Computed values

Formula, Space group, Theory, Result, measured
rock-salt YN, Fm-3m, hybrid DFT (HSE06), calculated Eg^dir 1.54 eV, "smallest direct gap 1.45 eV (powder, optical absorption edge)"
Cd5(BO3)3F, Cm, r2SCANh, calculated Eg^dir 3.22 eV; crystal density 5.86 g/cm³; E_compound − E_competing phases 1 meV atom⁻¹, -
Fr2KYCl6, P-3m1, r2SCAN0, calculated Eg^dir 7.21 eV; crystal density 3.35 g/cm³; E_compound − E_competing phases 39 meV atom⁻¹, -
InAlS3, Cmc2_1, hybrid DFT (HSE06), calculated Eg^dir 3.11 eV, -